Crystal & Space group & System & Method & Remark & Result & experiment \\
\hline
Cs2 K1 Rb1 Se4 Te2 & Cm & - & PET-OMAD-S (machine-learned potential) & - & volume 34.4 Å³ per atom & - \\
Ga1 Ge1 Mn1 & P4/nmm & Ti$_{Ga}$ center, 1-in-8 replacement & DFT-PBEsol & - & substitution energy -0.81 eV & - \\
Cr1 Ta1 W4 & P4/mmm & - & DFT-r2SCAN & - & nearest neighbours (W–Cr) 2.67 Å; nearest neighbours (W–W) 2.72 Å; nearest neighbours (Ta–W) 2.77 Å & - \\
P1 Sb3 Sn2 Zn2 & C2 & - & DFT-r2SCAN & - & density 5.46 g/cm³; energy above competing phases 22 meV/atom; cohesive energy 2.67 eV/atom & - \\
Ag1 As1 F6 & P-31c & - & DFT-r2SCAN & - & bulk over shear modulus 3.03; longitudinal sound speed 2.31 km/s; transverse sound speed 1.11 km/s; mean sound speed 1.24 km/s; Debye temperature 153 K; minimum lattice thermal conductivity 0.43 W/(m K) & - \\
CuAs7PS7Br & P21/c & - & r2SCAN+rVV10 & - & volume 25.9 Å³ per atom & volume = 25.70 Å³/atom (123 K, diffraction) \\
amorphous Ta$_{0.9}$Si$_{0.1}$O$_{2.45}$/Si heterojunction & - & - & r2SCAN with hybrid band edges & a learned potential made the glass; this method failed its lab check & electron barrier 0.642 eV; hole barrier 4.029 eV & - \\
B2 Ba1 Co2 & I4/mmm & - & DFT-r2SCAN & - & volume 14.9 Å³ per atom & - \\
As1 Au1 La1 & I4$_1$md & - & HISS & - & volume 23.8 Å³ per atom & - \\
As1 Bi1 La4 Sb2 & P2/m & - & r2SCAN+rVV10 & - & field gradient Vzz (Bi) -1.36 ×10²¹ V/m²; field gradient's asymmetry (Bi) 0.63; quadrupole coupling size (Bi) 13.9 MHz; highest NQR line (Bi) 2.23 MHz; field gradient Vzz (As) -0.46 ×10²¹ V/m²; field gradient's asymmetry (As) 0.21 & - \\
C16H10BrFO & P-1 & - & r2SCAN+rVV10 & - & distance to the next valence band 0.14 eV & - \\
Li3 P1 Se4 & P-43m & - & DFT (LDA) & - & volume 28.1 Å³ per atom & - \\
Se4 Sn1 Zn3 & I-42m & - & DFT-PBEsol & - & lowest optical phonon at the zone centre (negative if imaginary) 35.07 cm⁻¹; mean electronic relative permittivity 8.952; long-wavelength refractive index (mean over directions) 2.992 & - \\
Cr8 Mn1 Te16 Zn3 & R3m & - & r2SCAN+rVV10 & - & volume 26.3 Å³ per atom & - \\
Ra1 S2 Sn1 & P2$_1$/c & - & r2SCAN+rVV10 & - & nearest neighbours (Sn–S) 2.51 Å; nearest neighbours (Ra–S) 3.22 Å & - \\
amorphous Si56Ge26P10B8 oxide & - & - & r2SCAN with HSE06's shift & a learned potential made the glass & calculated Tauc gap 6.299 eV; refractive index at 633 nm 1.520 & - \\
Bi1 S8 Ti4 & F-43m & - & DFT-r2SCAN & - & magnetic moment 0.23 μB per atom & - \\
Al4 Ir1 Si2 Y1 & P4/mmm & - & DFT-r2SCAN & - & formation energy -0.61 eV per atom & - \\
As2 Au3 Rb3 & R-3m & - & full matrix elements in PBEsol, on HSE06's bands & - & hole mobility from full matrix elements 8 cm²/(V s) & - \\
Hf1 Nb1 Sc1 & P4/nmm & - & DFT-r2SCAN & - & log moment slope with log volume 0.38; hydrostatic bulk modulus 90.2 GPa & - \\
Cu1 Ni14 Pt1 & Amm2 & - & DFT-r2SCAN & - & states at the Fermi level 1.07 per eV per atom & - \\
YAgTe2 & P-421m & F on Te's site, in the growth that favours it most & r2SCAN+rVV10 with HSE06 band edges & further charges may be stable & formation energy with Fermi level at valence band top (charge +1) 1.50 eV; formation energy with Fermi level at valence band top (charge 0) 2.70 eV; formation energy with Fermi level at valence band top (charge -1) 3.89 eV & - \\
Al3 Cu2 Ni1 & P4/mmm & - & DFT-r2SCAN & - & width of hyperbolic range 0.00 eV; mean interband ε2 from 800 to 2500 nm 23 & - \\
Ru2 Ta2 Zr1 & Cmcm & - & DFT-r2SCAN & - & field gradient Vzz (Zr) 1.81 ×10²¹ V/m²; field gradient's asymmetry (Zr) 0.65; quadrupole coupling size (Zr) 7.69 MHz; highest NQR line (Zr) 2.16 MHz & - \\
O16 Ti3 V5 & Cm & - & r2SCAN+U & - & formation energy -2.65 eV per atom & - \\
FeNiP & P4/nmm & - & DFT-r2SCAN & - & states at the Fermi level 0.40 per eV per atom & - \\
SrCe3Ti4O12 & Pm & - & r2SCAN+U & - & volume 12.3 Å³ per atom & - \\
PdAl & P213 & - & r2SCAN+SOC & The undoped crystal's own electrons and holes change the coefficient by 10 μV/K or more up to 10²¹ per cm³ at 300 K, up to 10²¹ at 600 K and up to 10²¹ at 900 K, and the second set's often at heavier doping and lower temperature too. Those values hang on the overlap, and on giving electrons and holes the same relaxation time. HSE06 gives these bands no gap & undoped carriers of each sign (300 K) 2.1e+21 per cm³; undoped carriers of each sign (600 K) 2.1e+21 per cm³; undoped carriers of each sign (900 K) 2.2e+21 per cm³ & - \\
Cd3 Cl8 Hg1 & R-3m & - & r2SCAN+rVV10 & - & electron density of states mass 0.48 m_e; effective density of conduction states at 300 K 8.5e+18 per cm³; distance to the next conduction band 1.20 eV; hole mass 2.1 m_e; hole density of states mass 5.0 m_e; effective density of valence states at 300 K 2.8e+20 per cm³ & - \\
Al1 Ga3 N4 & Pm & - & DFT-r2SCAN & - & energy above hull 4 meV/atom; cohesive energy 4.80 eV/atom; density 5.45 g/cm³ & - \\
As1 Ca4 I5 & C2/m & - & r2SCAN+rVV10 & - & hole mass (along b) 0.39 m_e; hole mass (at 4° from c) 5.3 m_e; hole mass (at 4° from the normal to the bc plane) 18 m_e & - \\
Al1 Hf4 Os5 & P4/mmm & - & DFT-r2SCAN & - & density 17.14 g/cm³; energy above competing phases 9 meV/atom; cohesive energy 7.67 eV/atom; states at Fermi level 0.18 per eV per atom & - \\